Simulation summary

Experimentally, CuGaS2 (I-42d) has a volume of 18.75 Å³/atom (diffraction). According to GGA-PBEsol, chalcopyrite CuGaS2 has an average volume per atom of 18 Å³/atom.